Calculated properties

* SrRhPdGa2 (space group I-4m2): r²SCAN bulk elastic modulus 78 GPa
* Mn2Sb3O5I3 (space group P-1, #2): r2SCAN+U+rVV10 bulk elastic modulus 21 GPa
* Cu2HgGeS2Se2 (space group Fmm2, #42): PBEsol bulk elastic modulus 72 GPa
* ordered Ga0.2Al0.8As (space group I-4, #82): PBEsol bulk elastic modulus 72 GPa
* ZnTi4N5 (space group I4/m): r²SCAN bulk elastic modulus 276 GPa
* Ba3SrPa2O9 (space group C2): r²SCAN bulk elastic modulus 102 GPa
* Sr2Ru2Rh3B4 (space group Fmmm, #69): r²SCAN bulk elastic modulus 152 GPa
* hcp Ru: RPBE bulk elastic modulus 297 GPa [experiment: bulk modulus = 323.4 GPa (hcp, powder, 300 K, XRD compression curve to 151 GPa)]
* PdAuSi (space group F-43m, #216): r²SCAN bulk elastic modulus 156 GPa
* Sr2Co3Ge (space group R-3m, #166): PBEsol bulk elastic modulus 79 GPa
* xenotime TbPO4: r2SCANh bulk elastic modulus 157 GPa
* Sr2NiSbN (space group P4/mmm, #123): r²SCAN bulk elastic modulus 66 GPa
* CaAg4F6 (space group P1, #1): r²SCAN bulk elastic modulus 69 GPa
* ordered EuI1.5Br0.5 (space group P3m1, #156): r2SCAN+rVV10 bulk elastic modulus 14 GPa
* RhAsP (space group P2_1, #4): r²SCAN bulk elastic modulus 163 GPa
* Ni5Au2Sb (space group I4/mmm), on the lattice of Ni5Mn2Sb: r²SCAN bulk elastic modulus 280 GPa